DFT results

DFT (r2SCAN) predicts that orthorhombic Y<sub>2</sub>NiPt<sub>2</sub> (Immm, no. 71) has a CIE L* of 79, an a* of 0.00, a CIE 1976 b* coordinate of 4 and a C* of 4.
PBEsol+DMFT gives orthorhombic Mn<sub>5</sub>Fe<sub>6</sub>Si (Immm, no. 71) a calculated VBM–CBM gap of 0.00 eV.
r2SCAN+U and HSE06 predicts that CaCoTeO6 (C2) has a C44 of 48.1 GPa, a C55 of 49.6 GPa, a C66 of 74.9 GPa, a C15 of 14.1 GPa, a C25 of -15.3 GPa and a C35 of 1.6 GPa.
r2SCAN+U gives perovskite rubidium manganese fluoride a band gap pressure coefficient of -0.8 meV/GPa, a calculated band-gap deformation potential dE_g/d ln V of 0.05 eV, a calculated V(∂E<sub>g</sub>^dir/∂V) of -0.25 eV, a logarithmic volume derivative of the magnetic moment of 0.07 and a B of 69.1 GPa. In the lab, it shows a bulk modulus of 67.5 GPa (perovskite, 300 K, adiabatic, ultrasonic pulse).
DFT (r2SCAN) predicts that tetragonal LaRuIrGe<sub>2</sub> (I-4m2, no. 119) has a distance between the nearest iridium and germanium atoms of 2.45 Å, a distance between the nearest ruthenium and germanium atoms of 2.45 Å and a distance between the nearest lanthanum and germanium atoms of 3.30 Å.
DFT (r2SCAN) gives triclinic Gd<sub>3</sub>AlCrS<sub>7</sub> (P1, no. 1) a magnetisation μ<sub>0M</sub> of 0.32 T.
DFT (r2SCAN) gives hexagonal Zr<sub>3</sub>Ir<sub>2</sub>PdZn<sub>3</sub> (P-62m, no. 189) a DOS at the Fermi level of 0.63 per eV per atom.
r2SCAN+rVV10 gives Zr(IO3)4 (P4/n) an electric field gradient V<sub>zz</sub> at Zr of 5.54 ×10²¹ V/m², an EFG asymmetry parameter η at the Zr site of 0.00, a magnitude of C<sub>Q</sub>(Zr) of 23.6 MHz, a Zr NQR frequency ν<sub>NQR</sub> (highest line) of 7.07 MHz, an electric field gradient V<sub>zz</sub> at I of -55.6 ×10²¹ V/m² and an EFG asymmetry parameter η at the I site of 0.22.
DFT (r2SCAN) predicts that monoclinic Sr<sub>3</sub>Ir<sub>2</sub>As<sub>4</sub> (C2/m, no. 12) (remark: metallic, and in good metals electrons carry most of the heat) has a Pugh's ratio B/G of 1.79, a speed of longitudinal sound waves of 3.44 km s⁻¹, a S-wave velocity V<sub>S</sub> of 1.94 km s⁻¹, an average acoustic velocity of 2.16 km s⁻¹, a θ<sub>Debye</sub> of 224 K and a lower limit of lattice thermal conductivity of 0.49 W m-1 K-1.
r2SCAN's bands with HSE06's correction to the gap (with spin-orbit coupling) predicts that orthorhombic Zn<sub>3</sub>WN<sub>4</sub> (Pmn2<sub>1</sub>, no. 31) (temperature: 300, doping: 20) has a calculated signed energy gap E<sub>g</sub> including SOC (negative for overlapping bands) of 3.85 eV.
DFT (r2SCAN) predicts that tetragonal FeRh<sub>2</sub>Zn (I4/mmm, no. 139) has a maximum magnetic moment on an individual atom of 3.41 Bohr magnetons, a magnetisation μ<sub>0M</sub> of 1.00 T, an absolute spin polarisation at the Fermi level of 16 % and a magnetic energy difference ΔE = E<sub>other</sub> − E<sub>FM</sub> (lowest-energy other order) of 67 meV per magnetic atom.
DFT (r2SCAN) predicts that La2Pd3Si2 (C2/m) has an unscreened Drude plasma energy of 3.82 eV, a minimum unscreened plasma energy over polarizations of 2.71 eV, a lowest plasmon energy of 13.67 eV, a plasmonic FOM (−Re ε/Im ε) at 633 nm of 0.03, an opaque-surface solar absorptance α<sub>sol</sub> of 46 % and a VLT (10 nm film) of 29 %.
DFT (r2SCAN) predicts that monoclinic lithium sulfate has a volume of 11.7 Å^3/atom. Experiment gives it a volume of 11.70 Å³/atom (diffraction).
r2SCAN+U+rVV10 predicts that trigonal RbTlMoBr<sub>6</sub> (P-31c, no. 163) has a magnetisation μ<sub>0M</sub> of 0.071 T.
r2SCAN+rVV10 gives AcSeCl (Pnma) a distance between the nearest actinium and chlorine atoms of 3.02 Å and a distance between the nearest actinium and selenium atoms of 3.18 Å.
an estimate of Ce³⁺'s light (r2SCAN+U ΔSCF and a learned potential's force constants, scaled to measurement) predicts that monoclinic Li<sub>4</sub>Sr<sub>3</sub>Si<sub>2</sub>N<sub>6</sub> (C2/m, no. 12) has an estimated Ce³⁺ 5d→4f emission energy of 2.06 eV.
PET-OMat-S (machine-learned potential) predicts that rhombohedral Y<sub>2</sub>SnSe (R-3m, no. 166) (remark: without LO-TO splitting) has a highest phonon wavenumber at q = 0 (without LO–TO splitting) of 175 cm^-1.
DFT (r2SCAN) predicts that the Na-vacancy pair (NaCa–VCa) in cubic calcium fluoride (Fm-3m, no. 225) (remark: Na_Ca–v_Ca(-3) may not be converged) has a charge-state transition level (2-/3-) referenced to the VBM of 1.85 eV.
r2SCAN + SOC gives tetragonal CrMn<sub>2</sub>Ni (P4/mmm, no. 123) a Ni orbital magnetic moment (spin quantization axis along c) of 0.047 Bohr magnetons and an orbital moment μ<sub>L</sub> of Ni for spins parallel to the a axis of 0.048 Bohr magnetons.
Boltzmann equation in r2SCAN+rVV10 gives monoclinic TeSe<sub>2</sub> (C2, no. 5) a relative coherence contribution to the lattice thermal conductivity at 300 K (BTE, r2SCAN) of 1.89 %, a κ<sub>L</sub> anisotropy (max/min) at 300 K from the r²SCAN phonon BTE of 3.31, a κ<sub>lat</sub> along the lowest-conductivity axis (T = 300 K, BTE, r²SCAN) of 1.11 W m-1 K-1, a mean ratio of phonon line width to phonon frequency at 300 K (DFT-BTE, r2SCAN) of 2.09 % and an average κ<sub>L</sub> at 300 K (BTE, r2SCAN) of 2.11 W m-1 K-1.
r2SCAN + SOC gives orthorhombic HfNbV (Imma, no. 74) a magnetocrystalline anisotropy constant of 1.54 MJ/m³ and a MAE of 0.53 meV per magnetic atom.
r2SCAN+rVV10 gives CsMgPdCl6 (C2) a m<sub>e</sub>* of 7.90 m0.
r2SCAN+rVV10 gives orthorhombic ZrC<sub>2</sub>N<sub>4</sub> (Pbcn, no. 60) a density of 4.27 g/cm^3, a decomposition energy (negative if stable) of 32 meV atom⁻¹ and a cohesive energy E<sub>c</sub> of 6.44 eV atom⁻¹.
r2SCAN+rVV10 gives In2ZrF6 (P-3m1) a magnitude of C<sub>Q</sub>(Zr) of 6.05 MHz, a Zr NQR frequency ν<sub>NQR</sub> (highest line) of 1.81 MHz, an electric field gradient V<sub>zz</sub> at F of 5.89 ×10²¹ V/m² and an EFG asymmetry parameter η at the F site of 0.00.
DFT (r2SCAN) predicts that GaAs(001) covered by Nb has an interfacial energy of 0.260 J/m2.
DFT (r2SCAN) gives monoclinic CsCl<sub>2</sub> (C2/m, no. 12) a volume of 39.5 Å^3/atom.
r2SCAN+U gives tetragonal Ra<sub>2</sub>La<sub>2</sub>Cu<sub>2</sub>Ti<sub>2</sub>O<sub>11</sub> (P4/mmm, no. 123) an electric field gradient V<sub>zz</sub> at Ti of -4.68 ×10²¹ V/m², an EFG asymmetry parameter η at the Ti site of 0.00, a magnitude of C<sub>Q</sub>(Ti) of 28.0 MHz and a Ti NQR frequency ν<sub>NQR</sub> (highest line) of 5.99 MHz.
r2SCAN + SOC predicts that KBaAs (P63/mmc) has a SOC-corrected r2SCAN band gap of 0.91 eV.
r2SCAN+U gives monoclinic AgFe(SeO<sub>4</sub>)<sub>2</sub> (C2/m, no. 12) a conduction-band effective mass along a of 4.6 m0 and an electron effective mass along b of 10 m0.
DFT (PBEsol) gives monoclinic ReSnTeS<sub>2</sub>Se (Cm, no. 8) (+3% biaxial strain in the (010) plane, other dimensions held) a DOS within ~0.4 eV of E<sub>F</sub> of 0.422 states/eV per atom, an elastic strain energy of 10.65 meV atom⁻¹ and a mean in-plane stress σ<sub>∥</sub> (positive = tensile) of 2.254 GPa.
hybrid DFT (HSE06) gives AsCu3 (Pm-3m) (remark: doubtful: it includes the strain energy of another functional's geometry) a formation energy from the elements of -0.03 eV atom⁻¹. In the lab, AsCu3 (phase not stated) shows a formation enthalpy of -2.8 kcal/mol, or -0.0304 eV/atom (298 K).
DFT (r2SCAN) gives rhombohedral Gd<sub>2</sub>MgGeO<sub>6</sub> (R-3, no. 148) a m<sub>h</sub>* (ab plane) of 2.9 m0 and an effective hole mass along the crystallographic c axis of 1.6 m0.